Calculated properties

With r²SCAN, we obtain for BePdI4 (Ibam) a volume of 40.6 Å³ per atom.
Calculations on BaCu2Si3 (#63) with r²SCAN yield a volume of 19.0 Å³ per atom.
Calculations on BaSrScTiO6 (#216) with PBEsol+U yield a volume of 13.2 Å³ per atom.
With r²SCAN, we obtain for Sc3Co8Cu (R3m) a volume of 13.2 Å³ per atom.
With r2SCAN+rVV10, we obtain for PtBi2 (P31m) a volume of 26.0 Å³ per atom. Experiment gives PtBi2 (Pa-3) a volume of 25.09 Å³/atom (diffraction).
Calculations on C26H16Te2 (#14) with r2SCAN+D3(BJ) yield a volume of 10.8 Å³ per atom.
With r²SCAN, we obtain for Ca2ZnN2 (#12) a volume of 16.3 Å³ per atom. When Ca2ZnN2 (I4/mmm) is measured, the volume is 16.26 Å³/atom (diffraction).
With optB88-vdW, we obtain for NiPbF6 (#148) a volume of 13.4 Å³ per atom. In experiments on it, the volume is 13.71 Å³/atom (diffraction).
Calculations on LaPd2Zn2 (#12) with r²SCAN yield a volume of 19.4 Å³ per atom.
Calculations on InGa2 (#139) with PET-MAD-S 1.6 (machine-learned potential) yield a volume of 20.7 Å³ per atom.
With PET-OMAD-S (machine-learned potential), we obtain for Hf2WGa3 (R-3m) a volume of 16.7 Å³ per atom.
With r²SCAN, we obtain for SrZrN2 (#166) (spin-restricted) a volume of 14.6 Å³ per atom.
With HSE, we obtain for CuNbO3 (#12) (+1.5% [100] uniaxial strain) a volume of 14.1 Å³ per atom. In experiments on unstrained CuNbO3 (C2/m), the volume is 13.54 Å³/atom (diffraction).
With MACE-MPA-0 (machine-learned potential), we obtain for La5Pb2O12 (C2/m) a volume of 16.7 Å³ per atom.
With r²SCAN, we obtain for ScTa2O6 (#150) a volume of 11.5 Å³ per atom.
With r²SCAN, we obtain for ordered Pt3Ga0.5Al0.5 (#123) a volume of 14.8 Å³ per atom.
With MACE-MPA-0+D3(BJ) (machine-learned potential), we obtain for AuInTe2 (I-42m) a volume of 33.1 Å³ per atom.
Calculations on ordered Ga0.4Al0.6P (#119) (at p = 3 GPa) with HISS yield a volume of 19.6 Å³ per atom.
With r²SCAN, we obtain for AgTlInAlF6 (F-43m) a volume of 15.3 Å³ per atom.
Calculations on SrCa2LaRu (P4/mmm) with r²SCAN yield a volume of 36.5 Å³ per atom.
With r2SCAN+U, we obtain for CoGeTeO6 (#113) a volume of 10.5 Å³ per atom.
Calculations on W9Se6S11 (#12) with r2SCAN+rVV10 yield a volume of 19.4 Å³ per atom.
Calculations on Mg2Cd3S3Se2 (#160) ((0001) plane strained biaxially by -1.5%) with PET-MAD-S 1.6+D3(BJ) (machine-learned potential) yield a volume of 24.8 Å³ per atom.
With r²SCAN, we obtain for CuAlSTe (Cc) a volume of 22.5 Å³ per atom.